* InSc3S in Pm-3m, cubic: r²SCAN PDOS(E_F) of scandium 3d orbitals per eV per atom of Sc 0.72, PDOS(E_F) of indium 5s orbitals per eV per atom of In 0.00, PDOS(E_F) of indium 5p orbitals per eV per atom of In 0.016, PDOS(E_F) of sulfur 3p orbitals per eV per atom of S 0.030
* jervisite (ScNaSi2O6): r²SCAN Na rms displacement from equilibrium along a, ⟨u_a²⟩^(1/2), at 298 K 0.160 Å, rms displacement of Na along the b axis at 298 K 0.106 Å, r.m.s. amplitude of thermal vibration of Na along the c-axis at T = 298 K 0.120 Å, Sc rms displacement from equilibrium along a, ⟨u_a²⟩^(1/2), at 298 K 0.066 Å, rms displacement of Sc along the b axis at 298 K 0.066 Å, r.m.s. amplitude of thermal vibration of Sc along the c-axis at T = 298 K 0.066 Å
* TiAl4O8 in C2/m, monoclinic, N-on-O substitution (N_O), 4i, frac. coords. 0.44 0 0.08, growth conditions minimizing the defect's E_form: r²SCAN with HSE06 band edges (remark: further charges may be stable) defect formation energy ΔH_D,q (q = 0, E_F = E_V) 2.45 eV, defect formation energy ΔH_D,q (q = -1, E_F = E_V) 4.50 eV
* AlZn5Pt6 in Immm, orthorhombic: r²SCAN N(E_F) 0.18 per eV per atom
* In9Ru4Y11 in Cmmm, orthorhombic: r²SCAN PDOS(E_F) of yttrium 4d orbitals per eV per atom of Y 0.53, PDOS(E_F) of ruthenium 4d orbitals per eV per atom of Ru 0.54, PDOS(E_F) of indium 5s orbitals per eV per atom of In 0.031, PDOS(E_F) of indium 5p orbitals per eV per atom of In 0.23
* Zn2NiY in Cmcm, orthorhombic: r²SCAN elastic tensor component C11 107 GPa, elastic tensor component C12 75.4 GPa, elastic tensor component C13 70.3 GPa, elastic tensor component C22 137 GPa, elastic tensor component C23 84.0 GPa, elastic tensor component C33 137 GPa
* YCu3Al2 in Cmmm: OFR2 ΔE_f -0.44 eV per atom
* GaFe2Zr in Fm-3m, cubic, constrained to the TiFe2Ga lattice: r²SCAN (remark: doubtful: a control may not isolate what it is meant to, or may not be quite as described) minimum optical phonon frequency ω_min at the Γ point (imaginary modes negative) 225.5 cm^-1
* Bi2TbO4Br in P4/mmm, tetragonal, Bi on the Tb site (Bi_Tb), in the growth environment that most promotes this defect: r²SCAN with HSE06 band edges (remark: further charges may be stable) defect formation energy ΔH_D,q (q = +2, E_F = E_V) -1.14 eV, defect formation energy ΔH_D,q (q = +1, E_F = E_V) -0.62 eV, defect formation energy ΔH_D,q (q = 0, E_F = E_V) -0.02 eV
* hexagonal GaN(11-20)/B3 BeTe(110) stack: r²SCAN+rVV10 with HSE06 band edges barrier height for holes going from the film to the substrate -1.23 eV, barrier height for electrons going from the substrate to the film -0.415 eV
* a-O-Zr (33.3 at.% Zr, balance O), As-on-O substitution (As_O), site average: HSE (remark: this method failed its lab check; a learned potential made the glass) (+/0) level relative to the valence band maximum 3.79 eV, (+/0) level's depth below the conduction band minimum 1.42 eV, (0/−) level relative to the valence band maximum 3.26 eV, (0/−) level's depth below the conduction band minimum 1.95 eV, (+/−) level relative to the valence band maximum 3.52 eV, (+/−) level's depth below the conduction band minimum 1.68 eV
* amorphous silicon-nitrogen-hydrogen (56 at.% Si, 15 at.% N and 29 at.% H, density 2.368 g/cm³): r²SCAN+rVV10 (remark: a learned potential made the glass) 300 K min. thermal conductivity (Cahill-Pohl) 1.3 W m⁻¹ K⁻¹, κ_min (Cahill-Pohl, high-T limit) 1.6 W m⁻¹ K⁻¹, v_L 7.56 km s⁻¹, transverse sound speed c_T 4.16 km s⁻¹
* ordered Sr0.75Ca0.25O in Cmmm, orthorhombic, F-on-O substitution (F_O), 4i, frac. coords. 0 0.26 0, growth conditions minimizing the defect's E_form: r²SCAN with HSE06 band edges formation energy (E_F = E_g/2) -1.15 eV
* Al3Cu8Ti4Hf in Pm-3m, cubic: GGA-PBEsol density ρ 7.22 g/cc, formation energy ΔE_cp relative to the most competing phases 66 meV/atom, DOS at the Fermi level 0.63 per eV per atom
* HgI in I4/mmm, tetragonal, at 2 GPa: HSE06+D3 calculated VBM–CBM gap 1.85 eV; vs measured: HgI (I4/mmm): band gap = 2.37 eV (at 300 K, by optical absorption, on a single crystal)
* Y2C electride in R-3m: r²SCAN+rVV10 orientation-averaged linear expansion coefficient α(300 K) 7.0 ×10⁻⁶ K⁻¹, average linear thermal expansion coefficient between 300 and 1000 K 7.7 ×10⁻⁶ K⁻¹, full-QHA average linear expansion coefficient α at 300 K 7.1 ×10⁻⁶ K⁻¹, electronic component α_e of the coefficient of thermal expansion 0.1 ×10⁻⁶ K⁻¹, mode-averaged Grüneisen parameter ⟨γ⟩ at T = 300 K 0.83, thermal pressure coefficient γ_V at 300 K 1.3 MPa/K